Simulation summary

## CaSc5Al2 [Amm2]
DFT-PBE results
density ρ: 2.88 g/cm^3
energy above the convex hull of competing phases: 97 meV/atom
atomisation energy per atom: 3.84 eV per atom
electronic density of states at the Fermi level N(E$_{F}$): 1.43 per eV per atom

## GeF$_{2}$ [P2$_{1}$2$_{1}$2$_{1}$]
DD-r2SCANH with spin-orbit coupling results
DD-r2SCANH minimum direct gap minus fundamental gap: 0.43 eV

## BaZnGaSn$_{2}$ [I$\bar{4}$m2]
DFT (r2SCAN) results
magnetic moment per atom: 0.00 μ_B/atom

## Mg$_{2}$AlSbO$_{6}$ [R3]
DFT (r2SCAN) results
bulk modulus: 173 GPa

## In$_{2}$SiF$_{6}$ [P$\bar{3}$m1]
DD-r2SCANH with spin-orbit coupling results
calculated band gap: 5.96 eV

## CsCuNiF$_{6}$ [Imma]
r2SCAN+U results
density ρ: 4.63 g/cm^3
energy above the convex hull of competing phases: -7 meV/atom
electronic density of states at the Fermi level N(E$_{F}$): 0.08 per eV per atom

## NaCl-type YS, +2% uniaxial strain along [110], other dimensions held
DFT-PBEsol results
min. optical phonon freq. at Γ (imag. as negative): 281.2 cm^-1
total EPC strength λ: 0.657
electron mean free path λ (300 K): 4.599 nm

## Eu$_{2}$IBrF$_{2}$ [P4mm]
BEEF-vdW results
density ρ: 5.60 g/cm^3

## AgV$_{3}$Se$_{6}$ [P$\bar{3}$1m]
r2SCAN+rVV10 results
maximum magnetic moment on an individual atom: 1.64 Bohr magnetons
magnetic polarization J: 0.23 T
spin polarization ratio at the Fermi energy (absolute value): 86 %
FM stabilisation energy against the most favourable competing order: 5 meV per magnetic atom

## CrAl4 [Im-3m], no spin
DFT (r2SCAN) results
volume per atom: 18.2 Å³ per atom

## fluorite-type CoSi$_{2}$, at 8 GPa
DFT-PBEsol results
volume per atom: 12.0 Å³ per atom
measured: CoSi2 (Fm-3m) at ambient pressure: volume = 12.87 Å³/atom (diffraction)

## rock-salt ScSe [Fm-3m]
SCAN results
average DOS within approximately ±0.2 eV of the Fermi level: 0.591 states/eV per atom
Fermi velocity averaged over the Fermi surface: 6.812 10⁵ m/s

## ordered W$_{0.5}$Mo$_{0.5}$O$_{2}$ [P$\bar{6}$m2]
DFT (LDA) results
reciprocal of the direction-averaged inverse hole effective mass: 0.475 m0

## nickeline (NiAs), +1.5% uniaxial strain along [0001]
DFT (r2SCAN) results
in-plane ρλ product: 8.776 10⁻¹⁶ Ω m²
ρλ product along [001]: 7.749 10⁻¹⁶ Ω m²

## MgThF$_{6}$ [R$\bar{3}$], no spin
r2SCAN+rVV10 results
modulus of elasticity in shear: 19 GPa
modulus of elasticity in tension: 45 GPa

## Na$_{5}$O$_{2}$ [R$\bar{3}$m]
r2SCAN+rVV10 results
ΔE$_{f}$: -1.08 eV per atom